Sc2OsGa (P4/mmm) by r2SCAN meta-GGA => real part of the dielectric function at 633 nm 13, imaginary permittivity ε″ at 633 nm 32
galena (PbS) (Fm-3m), Ir substituting for Pb, 1 in 16 by revPBE0 (remark: doubtful) => theoretical maximum gap around the Fermi energy 0.248 eV, theoretical highest occupied to lowest unoccupied eigenvalue gap 0.000 eV, net spin magnetic moment per cell 0.492 μB, largest atomic spin magnetic moment 0.157 μB [lab value: undoped PbS (Fm-3m): band gap 0.41 eV (powder, diffuse reflectance)]
EuMn2Sb2 (P-3m1) by r2SCAN+rVV10 => D(EF) 0.12 per eV per atom
Mg15In4Sn (P4/mmm, tetragonal) by r2SCAN meta-GGA => worst-axis ρ0λ 13.2 ×10⁻¹⁶ Ω m²